First-principles data

## antiperovskite Sc3InN
r2SCAN meta-GGA results
volume: 18 A^3/atom
measured: volume = 17.60 Å³/atom (diffraction)

## Zn4TaNbN6 (C2)
r2SCAN meta-GGA results
volume: 12 A^3/atom

## CoSn2O2F3 (P21/c)
r2SCAN+U+rVV10 results
volume: 14 A^3/atom

## Sr2Ag5Sn3 (Ibam)
r2SCAN meta-GGA results
volume: 25 A^3/atom

## ScAlTeO6 (P312)
r2SCAN meta-GGA results
volume: 11 A^3/atom

## Mg8RhAg2 (C2/m)
r2SCAN meta-GGA results
volume: 19 A^3/atom

## Y2Rh3IrP4 (P-4m2)
r2SCAN meta-GGA results
volume: 16 A^3/atom

## Ba2Ta15O32 (R-3)
r2SCAN meta-GGA results
volume: 13 A^3/atom
measured: volume = 12.61 Å³/atom (diffraction)

## AuCuBr6 (R-3), -1% biaxial strain parallel to (0001)
GAM results
volume: 30 A^3/atom

## Ba2AgAl2O6 (C2/m)
SevenNet-l3i5 (machine-learned potential) results
volume: 18 A^3/atom

## LaYNi2Al4 (Amm2)
r2SCAN meta-GGA results
volume: 19 A^3/atom

## Ca5Ir19P12 (P-62m)
r2SCAN meta-GGA results
volume: 15 A^3/atom
measured: volume = 15.05 Å³/atom (diffraction)